* NiAs2O6(10-12) surface (#162), top layer O, then As: r2SCAN+U energy of occupied surface states above the valence band maximum 0.68 eV, half the trace of the surface stress tensor (tensile positive) 1.4 N/m
* Zr9O10 (#38): r2SCAN shear modulus 127 GPa, Young's modulus 318 GPa
* tetragonal Ba2OTe(001) grown on trigonal La2O3(0001): r2SCAN+rVV10 with HSE06 band edges valence band lineup (Ba2OTe measured from La2O3) 1.59 eV, conduction band lineup (Ba2OTe measured from La2O3) -1.27 eV
* ZnSbN (#8): r2SCAN+rVV10 occupation n_2p per N atom 3.0, barycentre of the filled part of the N 2p band referenced to the Fermi energy -7.22 eV
* ε-FeSi-type NiSi(111) surface, top layer Ni, then 3 Si and, on the other side, top layer Si, then 3 Ni: r2SCAN γ_avg 1.08 J/m^2, average of the principal surface stresses (mean of both faces, tension positive) 4.3 N/m
* SiO2 (#122): r2SCAN (remark: without LO-TO splitting) ω_max(Γ) 1131 cm-1 [measured: SiO2 (rutile (stishovite), P42/mnm): highest zone-centre phonon 967 cm⁻¹ (Raman scattering)]
* a-Bi0.58Pb0.42O1.29: r2SCAN+rVV10 (remark: a learned potential made the glass; this method failed its lab check; its conductivities tend to be low) thermal conductivity (Allen-Feldman, 300 K) 0.369 W/mK, thermal diffusivity coefficient at 300 K 0.204 mm²/s
* RbCaFe4As4 (#123): r2SCAN net magnetization 0.00 Bohr magnetons per atom
* Mg2Cu3Si (P63/mmc): r2SCAN current spin polarisation (positive for majority spin) 0.00 %, ω_p,min over all directions 4.58 eV, highest Drude plasma frequency along any direction 6.57 eV, ρ_0λ 15.0 10⁻¹⁶ Ω m², minimum ρλ over the transport axes 9.7 10⁻¹⁶ Ω m², ρλ along the worst axis 20.6 10⁻¹⁶ Ω m²
* TiCuSb(100) surface (#139), 11.6 Å thick film: HSE06 electronic DOS in a window of about ±0.2 eV centered on the Fermi energy 0.405 states/eV per atom
* TbIr2B2 (#70): r2SCAN volume 14.6 Å^3/atom
* cubic BaZrO3 (#221): PBEsol volume 14.6 Å^3/atom [measured: volume 14.73 Å³/atom (diffraction)]